Computed values

When Mn4PBr5 (C2/m) is calculated with r2SCAN+U+rVV10, the mass density is 4.53 g/cm^3 and the energy above the lowest-energy combination of other phases is -57 meV atom⁻¹.
We ran LDA on VTi2B6 (R-3m) and found that its average volume per atom is 8.0 Å3/atom.
We ran r2SCAN+D4 on mercury difluoride (P-3m1) and found that its calculated VBM–CBM gap is 1.26 eV.
When Cs3Ge3BrCl8 (Cm) is calculated with r2SCAN+rVV10, the formation energy per atom is -1.56 eV/atom.
When a 2D sheet of GaInSe2 is calculated with r2SCAN (remark: doubtful), the CBM depth below vacuum is 4.35 eV.
We ran r2SCAN on Li2Ni2O3 (R-3m) and found that its formation energy per atom is -1.51 eV/atom.
When Al2BP3 (Imm2) is calculated with PBEsol, the bulk modulus K is 104 GPa.
We ran r2SCAN on GaCuCl4 (P-42c) and found that its formation energy per atom is -1.11 eV/atom.
We ran r2SCAN+U on CoAg2Cl6 (P-1) and found that its average volume per atom is 24.2 Å3/atom.
When RbSbS2 (C2/c) is calculated with PBE, the average volume per atom is 34.6 Å3/atom. As measured, RbSbS2 (P1) has a volume of 29.52 Å³/atom (diffraction).
When Pd2B (Pnnm) is calculated with r2SCAN, from the Fermi surface, the average Drude plasma frequency is 5.87 eV.
When YCs2F5 (P4/mmm) is calculated with r2SCAN, an upper bound, the ferroelectric double-well depth is 0.0 meV atom⁻¹ and the barrier height ΔE for switching the polarization from +P to −P is 0.0 meV atom⁻¹.
When the (11-20) face of SnPb4Te5 (R-3m) (film thickness 4.5 Å) is calculated with r2SCAN, the surface ionisation energy is 4.84 eV.
We ran HSE06 on NaMgN (P-421m) and found that its calculated VBM–CBM gap is 1.78 eV.
We ran r2SCAN on FeCePN (P4/nmm) and found that its magnetic moment is 0.00 μB per atom.
We ran PBE on CuLi3 (Pm-3m) and found that its lowest zone-center optical phonon frequency (negative if imaginary) is 184.3 cm⁻¹.
We ran PBE on sodium ferrate(VI) (Fd-3m) and found that its formation energy per atom is -1.33 eV/atom. Measurements on Na2FeO4 (phase not stated) find a formation enthalpy of -251 kcal/mol.
We ran PET-MAD-S 1.6 (machine-learned potential) on boron monophosphide (P63/mmc) and found that its formation energy per atom is 0.94 eV/atom. In the lab, BP (phase not stated) shows a formation enthalpy of -27.6 kcal/mol (298 K, crystalline, fluorine bomb calorimetry).
We ran r2SCAN on PbZr(BO3)2 (R-3) and found that its formation energy per atom is -2.70 eV/atom.
When Nb3Na2B10 (P6/mmm) is calculated with PBE, the shear modulus μ is 120 GPa and the E is 286 GPa.
We ran r2SCAN+D3(BJ) on beta-K2CO3 (C2/c) (remark: doubtful) and found that its orientationally averaged effective hole mass (harmonic average) is 4.546 m_e.
When Li3CuFe4O12 (Immm) is calculated with r2SCAN, the maximum local moment m_max is 2.55 μB, the spontaneous magnetization is 0.00 T and the unsigned degree of spin polarisation at EF is 0.0 %.
When Ti2Sb2N (P-3m1) is calculated with a learned potential, on a structure that the potential relaxed and DFT didn't, the MLIP-relaxed volume (no DFT relaxation) is 17.73 Å3/atom, the formation energy from a machine-learning potential on its own relaxed structure without DFT relaxation is -0.875 eV/atom and the ML-potential decomposition energy (negative if stable, structure relaxed by the potential and not by DFT) is 125 meV atom⁻¹.
When CdAuTb (P-62m) is calculated with PBE, the shear modulus μ is 25 GPa and the E is 67 GPa.
We ran r2SCAN+rVV10 on Ga4P4Se3S13 (P1) and found that its magnetic moment is 0.00 μB per atom.
When CoMn3Si4 (R3) (-3% uniaxial deformation along [0001]) is calculated with PET-OMat-S (machine-learned potential), the average volume per atom is 11.2 Å3/atom.
When Ra2MnSiO6 (P-3m1) is calculated with r2SCAN+U, the maximum local moment m_max is 2.61 μB, the spontaneous magnetization is 0.00 T and the energy gain of the FM state over the most stable alternative spin configuration is -3 meV per magnetic atom.
When tetragonal strontium acetylide (+2% uniaxial deformation along [110]) is calculated with PBE0@PBE, the calculated VBM–CBM gap is 3.72 eV.
We ran MACE-MPA-0 (machine-learned potential) on LaYTe3 (P3m1) and found that its lowest zone-center optical phonon frequency (negative if imaginary) is 46.39 cm⁻¹.
We ran RPBE on Rh3Sn/Rh(111) (ε = −1%, T = 60 °C, p = 100 Pa) and found that its minimum exchange energy with the second layer is 1.22 eV and its barrier to reaction between OH and H is 0.83 eV.
We ran PBEsol on the (100) surface of NiSi (Pmmn) (8.9 Å film) and found that its DOS near EF (about ±0.2 eV) is 0.397 states/eV per atom.
We ran HSEsol on zinc telluride and found that its calculated VBM–CBM gap is 2.11 eV. Measurements on it find a band gap of 2.28 eV (zincblende, 300 K).